## Ni2RhSb (C2/m)
r²SCAN results
Ni 3d projected DOS at the Fermi level (states/eV per Ni atom): 0.92
Rh 4d projected DOS at the Fermi level (states/eV per Rh atom): 0.81
Sb 5s projected DOS at the Fermi level (states/eV per Sb atom): 0.036
Sb 5p projected DOS at the Fermi level (states/eV per Sb atom): 0.23

## Mg2Hg4Te3Se3 (P1, no. 1)
PET-OMat-S (machine-learned potential) results
isotropic aggregate VS: 1.451 km s⁻¹
Debye temperature from elastic wave velocities: 151.7 K

## Sc4MgO (C2/c, no. 15)
r²SCAN results
remark: metallic, and in good metals electrons carry most of the heat
Pugh's ratio B/G: 1.94
P-wave velocity VP: 6.06 km s⁻¹
transverse acoustic velocity: 3.35 km s⁻¹
average sound speed v_avg: 3.73 km s⁻¹
ΘD: 410 K
minimum lattice thermal conductivity κ_min: 0.97 W m⁻¹ K⁻¹

## Ti3V2B6 (Cmmm, no. 65)
r²SCAN results
average atomic basin volume of titanium from Bader analysis: 8.6 Å3
average atomic basin volume of vanadium from Bader analysis: 10.0 Å3
average atomic basin volume of boron from Bader analysis: 9.6 Å3

## ErSi2 (Cmcm, no. 63)
r²SCAN results
plasma frequency: 5.15 eV
root-mean-square Fermi velocity: 6.95 ×10⁵ m/s
electrical resistivity times electron MFP: 14.1 ×10⁻¹⁶ Ω m²
smallest intraband plasma frequency: 2.74 eV
largest principal value of ωp: 6.15 eV
ρλ product along the best axis: 10.6 ×10⁻¹⁶ Ω m²

## TiGeO4 (P21/c), Ti vacancy
r2SCAN with HSE06 band edges results
photoluminescence linewidth at 300 K for recombination of a conduction-band electron with the defect in charge state -3: 0.61 eV

## ZrSnPt2S2Se6 (Pm, no. 6), 1:1 superlattice
HSE06+D3(BJ) results
computed bandgap: 1.07 eV

## NaLiMoO4 (Cmcm, no. 63)
r²SCAN results
energy separation between the two highest valence bands: 0.00 eV

## Er3Si3O10F (P21/c)
r2SCAN shifted to the HSE06 gap results
refractive index nb at 589 nm: 1.71
n(589 nm) at 5° from the a axis: 1.73
RI at 589 nm (close to the ab-plane normal): 1.74

## α-Al2O3 (R-3c, no. 167), vacancy-germanium pair (V_O–Ge_Al)
r²SCAN results
remark: Ge_Al–v_O can rearrange into a lower defect
minimum energy found with respect to the nearest pair for charge +3 and defect–defect distance 3.22 Å: -0.16 eV
minimum energy found with respect to the nearest pair for charge +3 and defect–defect distance 3.43 Å: -0.18 eV
minimum energy found with respect to the nearest pair for charge +3 and defect–defect distance 3.56 Å: -0.19 eV
minimum energy found with respect to the nearest pair for charge +3 and defect–defect distance 3.86 Å: -0.13 eV
minimum energy found with respect to the nearest pair for charge +3 and defect–defect distance 4.16 Å: -0.15 eV
minimum energy found with respect to the nearest pair for charge +3 and defect–defect distance 4.33 Å: -0.24 eV

## Y3AgGa2 (P4/mmm, no. 123)
r²SCAN results
unscreened Drude plasma frequency ħω_p: 3.18 eV
unscreened plasma energy (minimum over polarisation directions): 2.69 eV
energy of the lowest plasmon mode: 12.94 eV
localized surface plasmon resonance quality factor −ε1/ε2 at 633 nm: 0.08
αs (opaque sample): 41 %
visible transmittance T_vis at a film thickness of 10 nm: 20 %

## CaBe2Ge2-type YIr2Si2, +2.4% [001] uniaxial strain
r²SCAN results
unit-cell parameter a: 4.079 Å
c-axis lattice parameter: 10.06 Å
calculated density: 10.51 g/cm^3
avg. NN distance rNN: 2.555 Å
shortest Si–neighbor distance in the first coordination shell: 2.405 Å
distance from Si to its farthest first-shell neighbor: 2.428 Å
lab value: unstrained YIr2Si2 (P4/nmm): a = 4.094, c = 9.686 Å (powder XRD)

## NaAg2ICl6 (P1, no. 1)
r2SCAN+rVV10 results
average atomic basin volume of sodium from Bader analysis: 9.2 Å3
average atomic basin volume of silver from Bader analysis: 21.5 Å3
average atomic basin volume of iodine from Bader analysis: 28.2 Å3
average atomic basin volume of chlorine from Bader analysis: 30.0 Å3

## BaMg2Ti2O7 (Imm2, no. 44)
r²SCAN results
energy above the ground-state hull: 28 meV/atom
cohesive energy: 6.13 eV per atom
calculated density: 4.75 g/cm^3

## CaGe(PO4)2 (C2/c, no. 15)
r²SCAN results
specific heat cv at 298 K: 0.633 J/(g K)

## MgVO3 (Cmcm), -3% biaxial strain in the (010) plane, other dimensions held
r²SCAN results
total magnetic moment per atom: 0.20 μ_B/atom

## Rh(001) on a β-YF3-structured YF3(001) substrate
r2SCAN+rVV10 results
interlayer distance at the interface: 2.09 Å

## Fr2NaAl3F12 (R-3m, no. 166)
HSE06 results
computed smallest direct gap: 9.09 eV
computed energy gap including spin-orbit interaction: 8.93 eV
computed direct band gap with SOC: 8.93 eV

## K3AgMg2F9 (C2/m)
HSE06 results
computed bandgap: 2.56 eV

## BaIn2As2 (P2/m, no. 10), T = 600 K
r2SCAN+rVV10 results
median phonon mean free path for heat conduction: 18 nm
median group velocity vg of the heat carriers: 1.8 km s⁻¹
median τph (heat carriers): 10 ps

## LiIBr2 (P6_3/mmc, no. 194), +1% [1-100] uniaxial strain
PBEsol results
remark: doubtful
⟨ε∞⟩: 5.085
static refractive index n(0) averaged over directions: 2.255

## AgBi3 (P3m1)
r2SCAN+rVV10 results
total magnetic moment per atom: 0.00 μ_B/atom

## CaLaFeO4 (I4mm, no. 107)
r²SCAN results
antiferromagnetic transition temperature: 403 K
magnetic ordering temperature in the mean-field approximation: 908 K
Curie-Weiss temperature θCW: -828 K
width of the magnon spectrum: 104 meV
maximum magnon velocity: 43 km s⁻¹
lab value: CaLaFeO4 (phase not stated): Néel temperature 373 K

## La2MgNi2 (Immm, no. 71)
r²SCAN results
reflectance at a wavelength of 450 nm: 59 %
reflectance at a wavelength of 550 nm: 55 %
reflectance at a wavelength of 633 nm: 57 %
reflectance at a wavelength of 650 nm: 58 %

## InSb3Te6 (R-3m, no. 166)
r2SCAN+rVV10 results
bulk elastic modulus: 32 GPa

## Fe2CoAuN (P4/mmm)
r²SCAN results
Fe 3d projected DOS at the Fermi level (states/eV per Fe atom): 1.10
Co 3d projected DOS at the Fermi level (states/eV per Co atom): 0.74
Au 5d projected DOS at the Fermi level (states/eV per Au atom): 0.11
N 2p projected DOS at the Fermi level (states/eV per N atom): 0.13

## CaY3 (P4/mmm, no. 123)
HSE06 results
computed bandgap: 0.00 eV

## InGaSSe (P2/m)
LDA results
remark: doubtful: it includes the strain energy of another functional's geometry
E_f: -0.56 eV per atom

## CuV8O20 (Amm2)
r²SCAN results
remark: the magnetic order is undecided
total magnetic moment per atom: 0.03 μ_B/atom

## In2TiH6 (C2/m, no. 12)
rVV10 results
remark: doubtful
lowest zone-center optical phonon frequency (negative if imaginary): -187.6 cm⁻¹

## Ba2ZnZrS5 (Cmc21), holes
HSE06 with spin–orbit coupling results
maximum S²σ/τ at 300 K: 7.2 ×10¹⁰ W/(m K² s)
maximum S²σ/τ at 900 K: 22 ×10¹⁰ W/(m K² s)

## In3Ga2Al2P7 (I-4m2, no. 119)
DD-PBE0+SOC results
computed min. direct gap: 1.913 eV